Experiment gives TiSe2O6 (P21/c, 18 atoms per cell, diffraction) a unit cell volume of 247.5 Å³.
Experiments find that PH12C6N3 (R3m, hexagonal axes, Z = 3, 100 K, diffraction) has a unit cell volume of 543.2 Å³.
Experiment gives TlF (Fmmm, Z = 4, diffraction) a unit cell volume of 173.1 Å³.
Experiment gives Li (Fm-3m, 4 atoms per cell, polycrystal, 77 K, X-ray diffraction) a unit cell volume of 85.77 Å³.
Experiments find that MgS (Fm-3m, 8 atoms per cell, powder, X-ray diffraction) has a unit cell volume of 140.9 Å³.
Experiments find that TbMg (Pm-3m, 2 atoms per cell, diffraction) has a unit cell volume of 54.7 Å³.
Experiment gives SrDy2Al2O7 (alloy, I4/mmm, Z = 2, X-ray Rietveld refinement) a unit cell volume of 268.6 Å³.
Experiments find that N2 (β, hexagonal, P63/mmc, 4 atoms per cell) has a unit cell volume of 94.79 Å³.